Calculated properties

With DFT-r2SCAN, we obtain for Au₃SbS₃ (#161) a formation energy of -0.18 eV per atom.
Calculations on Nd₃Gd(BO₃)₄ (#6) with DFT-r2SCAN yield a formation energy of -3.29 eV per atom.
With rev-vdW-DF2, we obtain for SnBr₂ (#62) a formation energy of -0.80 eV per atom. Experiment gives it a formation enthalpy of -63.6 kcal/mol (single crystal, 298 K).
With DFT-r2SCAN, we obtain for LiReF₅ (#2) a formation energy of -2.59 eV per atom.
Calculations on CsCrSbAs (#139) with r2SCAN+rVV10 yield a formation energy of -0.41 eV per atom.
With r2SCAN+rVV10, we obtain for CaSn (#63) a formation energy of -0.77 eV per atom. When it is measured, the formation enthalpy is -38 kcal/mol (298 K).
With DFT-r2SCAN, we obtain for LaZn2Ga2 (I4/mmm) a formation energy of -0.55 eV per atom.
With DFT-PBE, we obtain for GeBi2Te4 (R3m) (remark: doubtful: it includes the strain energy of another functional's geometry) a formation energy of -0.17 eV per atom. As measured, GeBi2Te4 (R-3m) has a formation enthalpy of -114 kJ/mol, or -0.169 eV/atom.
With DFT-r2SCAN, we obtain for Be₃(BO₃)₂ (#217) a formation energy of -2.78 eV per atom. Measurements on Be3(BO3)2 (phase not stated) find a formation enthalpy of -3139.3 kJ/mol (298.15 K).
Calculations on LuScRh2 (Fm-3m) with DFT-r2SCAN yield a formation energy of -1.03 eV per atom.
Calculations on KHgScTe₃ (#63) with DFT-r2SCAN yield a formation energy of -1.01 eV per atom.
With DFT-HSE06, we obtain for NaGaO₂ (#122) a formation energy of -1.93 eV per atom.
Calculations on SrPbMo₂O₈ (#82) with DFT (LDA) yield a formation energy of -2.47 eV per atom.
With DFT-r2SCAN, we obtain for Li₂CaGeO₄ (#82) a formation energy of -2.34 eV per atom.
With DFT-r2SCAN, we obtain for Li₆Cu₈Zn₁₅ (#166) a formation energy of -0.16 eV per atom.
Calculations on Hf3VN4 (P4/mmm) with DFT (LDA) (remark: doubtful) yield a formation energy of -1.90 eV per atom.
Calculations on La₂MgO₄ (#64) with DFT (LDA) yield a formation energy of -3.50 eV per atom.
Calculations on Al₂InN₃ (#164) with DFT-PBE yield a formation energy of -0.60 eV per atom.
Calculations on Cs₂LiPS₄ (#70) with DFT-r2SCAN yield a formation energy of -1.21 eV per atom.
Calculations on SnSbSF₃ (#6) with DFT-r2SCAN yield a formation energy of -1.75 eV per atom.
With DFT-r2SCAN, we obtain for RbCuMoS4 (I-4) a formation energy of -0.87 eV per atom.
With r2SCAN+rVV10, we obtain for NaPaKr₂Cl₆ (#225) a formation energy of -1.76 eV per atom.
With DFT-r2SCAN, we obtain for LiCu₃Si (#63) a formation energy of -0.15 eV per atom.
With rSCAN, we obtain for Ruddlesden-Popper Cs₂CdCl₄ (remark: doubtful: it includes the strain energy of another functional's geometry) a formation energy of -1.91 eV per atom. Experiment gives it a formation enthalpy of -1326 kJ/mol (powder, 298.1 K, solution calorimetry).